Calculated properties

| Formula | Space group | System | Theory | Remark | Result | expt. |
|---|---|---|---|---|---|---|
| orthorhombic zinc dichloride | Pna2₁ | - | r2SCAN and r2SCAN+rVV10 | - | index of refraction for a-polarized light 1.732; refractive index for light polarized along the b axis 1.714; n (E ∥ c) 1.735 | ZnCl2 (phase not stated): refractive index = 1.687 (single crystal, at 589.3 nm, in the basal plane, birefringent uniaxial form), refractive index = 1.713 (at 589 nm, along c, hexagonal crystals) |
| tetragonal YFe₈Al₄ | I4/mmm | - | r2SCAN | - | m(Y) -0.26 Bohr magnetons; m(Al) -0.13 Bohr magnetons | - |
| monoclinic Na₃LiPt₂O₆ | C2/m | - | r2SCAN | - | electron effective mass m* 1.50 m₀ | - |
| film of BaNb₂O₆(010) [C222₁] on LuNiSb(110) [F-43m] | - | - | r2SCAN+rVV10 | - | work of separation 1.31 J/m²; shortest interatomic distance across the interface 1.98 Å; interface dipole potential step ΔV -0.0131 eV | - |
| rhombohedral Y₈CAs₃Te₄ | R-3m | - | r2SCAN+rVV10 | - | DOS at the Fermi level 0.36 per eV per atom | - |
| Cs3KCo2Br8 | P-3m1 | - | r2SCAN+U+rVV10 | - | me* (DOS) 8.6 m₀; conduction band effective density of states Nc at 300 K 6.3e+20 cm^-3; separation between the lowest conduction band and the next one of the same spin 0.00 eV; hole effective mass mh* 35 m₀; m*_DOS,h 19 m₀; 300 K effective density of valence-band states NV 2e+21 cm^-3 | - |
| moganite (SiO2) | C2/c | +1.5% biaxial strain in the (010) plane, other dimensions held | r2SCAN | - | mean nearest-neighbour distance 1.613 Å; shortest O–X distance (X in the first shell) 1.612 Å; longest center-to-vertex distance in the O coordination polyhedron 1.621 Å | - |
| tetragonal SrCu₂Ge₂ | I4/mmm | - | r2SCAN+SOC | - | V/N 18.4 Å³ per atom | - |
| cubic Rb₂AcOsO₆ | Fm-3m | - | r2SCAN | - | calculated E_gap 0.00 eV | - |
| monoclinic MgZn₂(AsO₄)₂ | P2₁/c | Li_Mg | r2SCAN with HSE06 band edges | further charges may be stable | acceptor level (0/-) above Ev 1.51 eV; acceptor level (0/-) below Ec 3.38 eV | - |
| monoclinic CsTl₂BS₃ | P2₁/m | - | r2SCAN+rVV10 | - | energy above hull (E_hull) 0.0 meV/atom; E_coh 3.79 eV/atom; density 5.59 g/cm^3; E_form (SOC) -0.751 eV/atom | - |
| film of In₂O₃(100) [Ia-3] on MgSc₂S₄(100) [Fd-3m] | - | - | r2SCAN+rVV10 | - | shortest interatomic distance across the interface 1.89 Å | - |
| trigonal AcH₂At | P-3m1 | - | r2SCAN+rVV10 shifted to the HSE06 gap | - | refractive index at 589 nm (E ⊥ c) 2.38; c-axis refractive index at 589 nm 2.40 | - |
| rhombohedral BaRuO₅ | R-3c | - | r2SCAN | - | highest polar LO phonon frequency 833 1/cm | - |
| monoclinic CaMn₃O₅ | P2₁/m | - | r2SCAN+U | - | energy above hull (E_hull) 33 meV/atom; density 4.78 g/cm^3 | - |
| scheelite-type BaMoO4 | I41/a | +0.75% biaxial strain in the (001) plane | HSE06 | - | calculated E_gap 5.57 eV | unstrained BaMoO4 (scheelite, I41/a): optical gap = 4.3 eV (powder, solid-state synthesis at 900 C, crystallite size 154 nm, UV-Vis absorption) |
| orthorhombic perovskite terbium orthoferrite | - | - | PBEsol+U | - | static εr 26.6 | static permittivity = 22.6 (orthorhombic perovskite, single crystal, along b, 300 K, infrared reflectivity fit) |
| Pb2SCl2 | P-3m1 | - | r2SCAN+rVV10 | - | electron effective mass m* 0.44 m₀ | - |
| Y2Sc4Ge3O2 | I4/mmm | (103) surface, ending in Ge over Sc | r2SCAN | - | isotropic surface stress f (tensile positive) 1.6 N/m | - |
| monoclinic ZrP₅ | P2₁/m | - | r2SCAN | - | DOS at the Fermi level 0.24 per eV per atom | - |
| monoclinic ScV₂O₆ | Cm | at 300 K | r2SCAN+U | - | median MFP of heat-carrying phonons 6.7 nm; median vg of heat-carrying phonons 3.3 km/s; median relaxation time τ of the heat carriers 1.9 ps | - |
| Bi-doped CoSi₂/Si(001) interface with a half-filled Co plane (Bi on Si site) | - | 1.69×10¹⁴ per cm² | HSE06 | an idealized interface; the same calculation in r2SCAN failed its lab check | change in n-type Schottky barrier height (doped − undoped) -0.02 eV | - |
| tetragonal AgScTe₂ | P-42₁m | - | r2SCAN+rVV10 | - | Pugh ratio (K/G) 2.22; speed of sound (longitudinal) 3.69 km/s; shear sound velocity 1.96 km/s; average sound velocity 2.19 km/s; T_Debye 219 K; lower limit of lattice thermal conductivity 0.48 W/(m K) | - |
| delafossite CuAlO2 | R-3m | - | r2SCAN | - | calculated E_gap 2.20 eV | - |
| orthorhombic Ag₅Al₇ | Amm2 | - | r2SCAN | - | C44 56.0 GPa; C55 18.6 GPa; C66 43.2 GPa | - |
| Na3MoO3F3 | R3 | at 300 K | r2SCAN | - | cubic force at classical thermal amplitudes (% of harmonic) 18; percentage of the inverse lifetime of heat-carrying phonons due to four-phonon collisions 11; 100 × κC/(κP + κC) 16 | - |
| monoclinic SrPd₇Sb₂P₂ | C2/m | - | r2SCAN | - | ε2 at 0.5 eV excluding the intraband (Drude) term 55; ε2 at 0.75 eV excluding the intraband (Drude) term 46; ε2 at 1 eV excluding the intraband (Drude) term 28; ε2 at 1.25 eV excluding the intraband (Drude) term 20; ε2 at 1.5 eV excluding the intraband (Drude) term 18; ε2 at 2 eV excluding the intraband (Drude) term 13 | - |
| orthorhombic silver aluminum oxide | - | +3% uniaxial strain along [001] | r2SCAN | - | static εr 9.2 | - |
| BaSr2TiO5 | Immm | at 300 K | r2SCAN | - | 50% thermal conductivity accumulation frequency at 100 nm grain size 105 1/cm; 90% thermal conductivity accumulation frequency at 100 nm grain size 341 1/cm | - |
| non-crystalline Ge₁₂Si₂₆As₁₄Te₄₈ | - | - | r2SCAN+rVV10 | a learned potential made the glass; this method failed its lab check; its conductivities tend to be low | Allen-Feldman thermal conductivity at 100 K 0.120 W/(m K); Allen-Feldman thermal conductivity at 150 K 0.126 W/(m K); Allen-Feldman thermal conductivity at 200 K 0.129 W/(m K); Allen-Feldman thermal conductivity at 250 K 0.130 W/(m K); Allen-Feldman thermal conductivity at 400 K 0.132 W/(m K); Allen-Feldman thermal conductivity at 500 K 0.133 W/(m K) | - |
| amorphous HfAl2O5 | - | S on Al's site, mean over sites | HSE06 | this method failed its lab check; a learned potential made the glass | transition level (3+/+) above Ev 2.28 eV; transition level (3+/+) below Ec 3.45 eV | - |
| orthorhombic Y₄PtAl₃ | Pmm2 | -4.5% biaxial strain in the (010) plane, other dimensions held | r2SCAN | - | mean nearest-neighbour distance 2.800 Å; shortest Al–X distance (X in the first shell) 2.659 Å; longest center-to-vertex distance in the Al coordination polyhedron 2.971 Å | - |